Computed values

titanium(III) sulfide [#15] by r2SCAN -> magnetic moment per atom 0.00 μB/atom
TaMnLi3O6 [#5] by r2SCAN+U -> electron DOS effective mass 3.2 m_e, CB effective density of states at 300 K 1.4e+20 cm^-3, energy separation to the next conduction band of the same spin 0.21 eV, separation between the spin-up and spin-down conduction band minima 0.97 eV, effective mass (holes) 3.3 m_e, hole DOS effective mass 3.3 m_e
HfBeSi [#194], (11-20) surface, 7.4 Å film by PET-MAD-S 1.6 (machine-learned potential) -> specific surface energy 2.33 J m⁻²
ZnS(110) with a Sc3Si5 overlayer by r2SCAN -> interfacial energy -0.00188 J m⁻²
ZnCd3SeTe3 [#160], -2.25% biaxial strain in the (10-10) plane by r2SCAN+D3(BJ)-ATM -> ΔE vs. the undeformed cell 7.246 meV per atom, mean in-plane normal stress in the tension-positive convention -1.647 GPa
RuGdO4 [#15] by r2SCAN (remark: without LO-TO splitting) -> top zone-centre optical mode 754 cm^-1
ZnMg4Sr [#51] by r2SCAN -> CIE L* 90, CIE a* 0.00, CIELAB b* -1, CIELAB chroma C* 1
LaBiOSe2 [P4/nmm] by r2SCAN with spin–orbit coupling (remark: The undoped crystal's own electrons and holes change the coefficient by 10 μV/K or more up to 10¹⁹ per cm³ at 600 K and up to 10²⁰ at 900 K, and the second set's often at heavier doping and lower temperature too. Those values, of which some even have their sign reversed, hang on the gap, and on giving electrons and holes the same relaxation time. r2SCAN usually makes a gap too narrow. HSE06 gives these bands a gap of 0.44 eV) -> S (undoped, τ ∝ 1/DOS, 300 K) -388 μV K⁻¹, S (undoped, τ ∝ 1/DOS, 600 K) -247 μV K⁻¹, S (undoped, τ ∝ 1/DOS, 900 K) -203 μV K⁻¹
Ga2AuRh4Fe [#123], -1.5% biaxial strain in the (001) plane by HSE06 -> N(E) within ~0.2 eV of E_F 0.408 states/eV per atom, spin polarisation of the electronic states near the Fermi level -17.62 %, max. atomic spin moment m_s 3.631 Bohr magnetons
NbPd3Zn2 [P4/mmm] by r2SCAN -> modulus of elasticity in shear 68.7 GPa, Young's modulus of elasticity 182 GPa, Poisson ratio (ν) 0.33, density ρ 10.3 g/cm3, bulk modulus −V(∂P/∂V) 176 GPa, A^U 1.1
Sc3Mn2Si3 [Cmcm] by r2SCAN -> volume 16.9 Å3/atom
chalcopyrite cadmium germanium phosphide by G0W0 from r2SCAN -> lowest direct QP gap from one-shot GW starting from r2SCAN 1.65 eV, difference between the direct and fundamental band gaps (G0W0 from r2SCAN) 0.00 eV; vs measured: band gap 1.8 eV
ZnSc3N [#167] by r2SCAN -> plasma energy 0.70 eV, Fermi-surface rms average of v_F 1.96 ×10⁵ m/s, resistivity–mean free path product (ρλ) 208 ×10⁻¹⁶ Ω m²
GaZn2Sc3 [#123] by r2SCAN -> volume-normalised absorption cross-section of a small spherical particle in water over 400–700 nm 15 μm²/μm³, volume-normalised absorption cross-section of a small spherical particle in water over 700–1350 nm 3.9 μm²/μm³
Sr3CaO4 [Cmmm], Tb on Ca's site by HSE06 (remark: 4f levels left out) -> (+/0) charge transition level above the VBM 4.79 eV, (+/0) charge transition level below the CBM 0.02 eV
Mn2AgLiCl6 [#146] by r2SCAN+U -> volume 21.6 Å3/atom
silver thioarsenate [#31] by PET-OMAD-S+D3(BJ) (machine-learned potential) -> formation energy -0.11 eV/atom
IrTi2Te6 [#12] by r2SCAN+rVV10 -> mean Bader atomic volume of titanium 10.8 Å³, mean Bader atomic volume of iridium 19.8 Å³, mean Bader atomic volume of tellurium 33.8 Å³
monoclinic hafnium oxide [#14], W dopant on a Hf site paired with a Ca dopant on a Hf site (WHf–CaHf) by HSE06 (remark: the host may rearrange around Ca_Hf–W_Hf(+2)) -> defect magnetic moment μ in the q = +2 state 0 Bohr magnetons
Fm-3m NiSi2(111) on Cmcm CrB(111) by r2SCAN+rVV10 -> work of separation 3.01 J m⁻², shortest nearest-neighbour distance across the interface 2.01 Å, CPD -0.493 eV
TiPd5Cu2 [Pbam] by r2SCAN -> unscreened Drude ħω_p 3.79 eV, lowest unscreened intraband plasma energy over electric-field directions 2.94 eV, lowest bulk plasmon energy 8.29 eV, −Re(ε)/Im(ε) at a wavelength of 633 nm 0.35, total solar absorptance of an opaque surface 33 %, daylight transmittance of a 10 nm film 15 %
EuGa2(SeO3)4 [P2/m] by r2SCAN -> mean net atomic charge of Eu from Bader analysis 1.73 e, mean net atomic charge of Ga from Bader analysis 2.06 e, mean net atomic charge of Se from Bader analysis 2.09 e, mean net atomic charge of O from Bader analysis -1.18 e
MoRhGaO6 [#102] by r2SCAN -> mean net atomic charge of Ga from Bader analysis 2.05 e, mean net atomic charge of Rh from Bader analysis 1.52 e, mean net atomic charge of Mo from Bader analysis 2.85 e, mean net atomic charge of O from Bader analysis -1.07 e
monoclinic TaBiBa2O6 by r2SCAN -> linear strain along a (%) per 1% increase in volume 0.34, relative change in lattice constant b (%) for a volume expansion of 1% 0.37, Δc/c (%) per 1% ΔV/V 0.26
lanthanum orthoantimonate [#14], O vacancy (VO), site 4e at 0.09 0.12 0.33, in the growth that favours it most by r2SCAN with HSE06 band edges (remark: further charges may be stable) -> formation energy E_f of the defect with charge +2 for a Fermi level at the top of the valence band -3.32 eV, formation energy E_f of the defect with charge +1 for a Fermi level at the top of the valence band -0.82 eV, formation energy E_f of the defect with charge 0 for a Fermi level at the top of the valence band 1.54 eV
Mo2WSe2S4 [#156], S vacancy (VS), site 1b at 1/3 2/3 0.42 by DD-RSH-CAM -> (0/-) charge transition level above the VBM 0.87 eV, (0/-) charge transition level below the CBM 0.34 eV
CuRu5Pt2Zn2 [C2] by r2SCAN (remark: doubtful: the cell and its end members may not have kept one structure) -> ΔH_mix relative to Cu3PtZn (C2/c) and Ru3PtZn (C2/c) 95.22 meV per atom
PdMg11Y [#12] by r2SCAN -> mean net atomic charge of Y from Bader analysis 1.37 e, mean net atomic charge of Mg from Bader analysis 0.81 e, mean net atomic charge of Pd from Bader analysis -6.21 e
Ba2VO9P2 [#15] by r2SCAN+U -> Weiss temperature 1.6 K
HgxCd1−xTe (x = 0.3125)/CdTe interface (substrate: CdTe(110)) by HSE06 with spin–orbit coupling -> conduction band lineup (CdTe measured from Hg0.3125Cd0.6875Te) 0.404 eV, valence band lineup (Hg0.3125Cd0.6875Te measured from CdTe) 0.166 eV, calculated band gap of Hg0.3125Cd0.6875Te 0.696 eV, calculated band gap of CdTe 1.266 eV
Ca2MgSb2 [P21/c] by r2SCAN+rVV10 -> mean Bader atomic volume of calcium 15.9 Å³, mean Bader atomic volume of magnesium 7.2 Å³, mean Bader atomic volume of antimony 54.9 Å³
GaInPt2Ba [#129] by r2SCAN -> density ρ 10.5 g/cm3